Hf4Fe2IrRh in P4/mmm / PBEsol+DMFT / electronic specific heat coefficient: 37.848 mJ/(mol K²)
TaMo2AlB8 in P6/mmm / PBEsol+DMFT / electronic specific heat coefficient: 10.39 mJ/(mol K²)
Nb2CSb in R-3m / PBEsol+DMFT / electronic specific heat coefficient: 7.492 mJ/(mol K²)
SrRu2P2 in Fmmm / PBEsol+DMFT / electronic specific heat coefficient: 4.095 mJ/(mol K²)
ZrFe2In5 in I4/mmm / PBEsol+DMFT / electronic specific heat coefficient: 110.08 mJ/(mol K²)
TiTa2Ge6 in C222 / PBEsol+DMFT / electronic specific heat coefficient: 5.283 mJ/(mol K²)
TiZnSn in P63/mmc / PBEsol+DMFT / electronic specific heat coefficient: 16.692 mJ/(mol K²)
Ir3RuSe8 in R-3 / PBEsol+DMFT / electronic specific heat coefficient: 26.15 mJ/(mol K²)
LuNb2Al4 in I4/mmm, ε_biax = +1% in the (001) plane / PBEsol+DMFT / electronic specific heat coefficient: 7.945 mJ/(mol K²)
MnB4 in Pnnm, (010) surface, 10.7 Å film / PBEsol+DMFT / electronic specific heat coefficient: 9.210 mJ/(mol K²)
ScHf2Fe9 in R-3m, uniaxial [0001] strain of -1.5% / PBEsol+DMFT / electronic specific heat coefficient: 162.2 mJ/(mol K²)
hexagonal FeGe in P6/mmm, +1.5% biaxial strain in the (10-10) plane / PBEsol+DMFT / electronic specific heat coefficient: 49.76 mJ/(mol K²); vs measured: FeGe (P213): Sommerfeld coefficient 10.6 mJ/(mol K²) (at low temperatures, from the heat capacity, on single crystals)
Ti3Fe2Pd(110) surface in P4/mmm, 6.1 Å thick film / PBEsol+DMFT / electronic specific heat coefficient: 20.736 mJ/(mol K²)
Mo2As3 in C2/m / PBEsol+DMFT / electronic specific heat coefficient: 5.270 mJ/(mol K²)
SmCoSb2(101) surface in P4/nmm, 7.8 Å thick film / PBEsol+DMFT / electronic specific heat coefficient: 10.220 mJ/(mol K²)
RuNiCu5Al in Pmm2 / PBEsol+DMFT / electronic specific heat coefficient: 20.880 mJ/(mol K²)
MgVH6 in R-3m / PBEsol+DMFT / electronic specific heat coefficient: 19.240 mJ/(mol K²)
NbVN2 in Imm2, [001] axis strained by +2.4%, remaining dimensions unchanged / PBEsol+DMFT / electronic specific heat coefficient: 0.808 mJ/(mol K²)
Ni4Ag in Immm / PBEsol+DMFT / electronic specific heat coefficient: 116.00 mJ/(mol K²)
NbVNi12In2 in I4/mmm / PBEsol+DMFT / electronic specific heat coefficient: 8.00 mJ/(mol K²)
Co3B in Pnma / PBEsol+DMFT / electronic specific heat coefficient: 41.12 mJ/(mol K²); vs measured: Sommerfeld coefficient 21.148 mJ/(mol K²)
YPd2Si in P63/mmc, (10-10) surface, 3.7 Å film / PBEsol+DMFT / electronic specific heat coefficient: 5.520 mJ/(mol K²)
ScTi4In5 in P4/mmm / PBEsol+DMFT / electronic specific heat coefficient: 32.88 mJ/(mol K²)
Mn5B2 in C2/c, uniaxial [010] strain of +1% / PBEsol+DMFT / electronic specific heat coefficient: 37.723 mJ/(mol K²)
LuCo4Ga in F-43m / PBEsol+DMFT / electronic specific heat coefficient: 68.46 mJ/(mol K²)
Ni4ZnSb in C2/m / PBEsol+DMFT / electronic specific heat coefficient: 12.288 mJ/(mol K²)
ZrNb in Pm-3m / PBEsol+DMFT / electronic specific heat coefficient: 11.930 mJ/(mol K²); vs measured: Nb0.5Zr0.5 (alloy, Im-3m): Sommerfeld coefficient 8.5 mJ/(mol K²) (polycrystal, arc-melted, annealed at 1000 C)
RhMoO5 in Pmma / PBEsol+DMFT / electronic specific heat coefficient: 6.335 mJ/(mol K²)
Ti4MoC4(001) surface in I4/m, 6.5 Å thick film / PBEsol+DMFT / electronic specific heat coefficient: 10.134 mJ/(mol K²)
WTiSn2S8 in C2/m / PBEsol+DMFT / electronic specific heat coefficient: 13.49 mJ/(mol K²)
SrRu2O6 in P-31m, +2.25% shear deformation between [1-100] and [0001] / PBEsol+DMFT / electronic specific heat coefficient: 9.738 mJ/(mol K²)
CaMn2P2 in I4/mmm / PBEsol+DMFT / electronic specific heat coefficient: 45.070 mJ/(mol K²)